DFT results

Q: What does PBEsol give for NaO5PZr (C2/c, no. 15)?
A: The computed E_g^dir is 4.062 eV.

Q: What does HSE06 give for a (11-20) slab of Ca2F2S (around 10 Å in thickness, indices relative to the ordered structure's axes, outermost Ca exchanged for Sr)?
A: The computed E_g^dir is 3.620 eV.

Task: estimate the rVV10 result for Cl3Ge (R-3, no. 148) (lattice parameters set to SiCl3 values).
Answer: computed E_g^dir 3.018 eV

Q: What does HSE06 give for CdMg2O4Zn (Amm2, no. 38)?
A: The computed E_g^dir is 2.851 eV.

Task: estimate the DD-r2SCANH result for CuNbO3 (C2/m, no. 12) (uniaxial strain ε = +4.5% along [100]).
Answer: computed E_g^dir 2.580 eV
Measurements on unstrained CuNbO3 (C2/m) find a smallest direct gap of 2.09 eV (powder, diffuse reflectance).

Task: estimate the HLE17 result for MgCd4SeTe4 (Imm2).
Answer: computed E_g^dir 1.581 eV

Task: estimate the DD-RSH-CAM+SOC result for LuO8Ta2Y (P2, no. 3) (lattice parameters set to LaYTa2O8 values).
Answer: computed E_g^dir 7.331 eV

Task: estimate the mTASK result for CaN2Ti (I-42d, no. 122).
Answer: computed E_g^dir 3.831 eV

Task: estimate the PBEsol+D3(BJ) result for C6H4ClNO2 (P1) (at 2 GPa).
Answer: computed E_g^dir 3.178 eV

Task: estimate the r2SCAN+D3(BJ) result for CCl2OS (P21/c, no. 14).
Answer: computed E_g^dir 3.398 eV

Q: What does HSE06+D3 give for Pb2CdI6 (P-31m) (-2.25% biaxial strain in the (0001) plane)?
A: The computed E_g^dir is 3.380 eV, the energy relative to the unstrained structure is 4.723 meV atom⁻¹ and the avg. in-plane stress (+ = tension) is -0.790 GPa.

Q: What does HSE06 give for InGa5PAs5 (Pmm2)?
A: The computed E_g^dir is 1.232 eV.

Q: What does HSEsol give for Al2BaHf2O8 (P-3, no. 147)?
A: The computed E_g^dir is 5.883 eV and the orientationally averaged effective hole mass (harmonic average) is 4.433 m_e.

Q: What does HSEsol give for CsHg2GaTe4 (I222)?
A: The computed E_g^dir is 1.988 eV.

Task: estimate the HSE06 result for O2Sn (Ima2, no. 46).
Answer: computed E_g^dir 4.185 eV
Experiment gives O2Sn (P42/mnm) a band gap of 3.6 eV (bulk).

Q: What does M05-2X give for CaZrO3 (R-3c) (on the lattice of SrZrO3)?
A: The computed E_g^dir is 8.590 eV.

Task: estimate the DD-RSH-CAM result for anatase-type O2Zr (I41/amd, no. 141).
Answer: computed E_g^dir 7.165 eV
In the lab, O2Zr (monoclinic, P21/c) shows a smallest direct gap of 5.3 eV (electron energy loss spectroscopy).

Task: estimate the r2SCAN result for CsH4KRb2 (P4/mmm, no. 123).
Answer: computed E_g^dir 2.567 eV

Task: estimate the PBEsol result for CdI6K2Sn (R3, no. 146).
Answer: computed E_g^dir 1.627 eV

Q: What does HSEsol give for SSeSn (Pm, no. 6)?
A: The computed E_g^dir is 1.444 eV.

Q: What does HSE06 give for rhombohedral GaLaO3 (R-3c, no. 167) (uniaxial strain ε = +1.2% along [1-100])?
A: The computed E_g^dir is 5.501 eV.
In experiments on unstrained GaLaO3 (Pnma), the band gap is 4.4 eV.

Q: What does HSE06 give for BeCd2Se4Zn (R3m, no. 160) (lattice parameters set to BeCd2ZnS4 values)?
A: The computed E_g^dir is 2.226 eV.

Q: What does HSE06 give for Ag2BGaO4 (I-4, no. 82) (biaxial ε_∥ = -0.75%, (001) plane)?
A: The computed E_g^dir is 2.470 eV, the energy relative to the unstrained structure is 0.522 meV atom⁻¹ and the avg. in-plane stress (+ = tension) is -1.000 GPa.

Q: What does HSE12s give for PbS2 (P63mc)?
A: The computed E_g^dir is 0.956 eV and the orientationally averaged effective hole mass (harmonic average) is 1.097 m_e.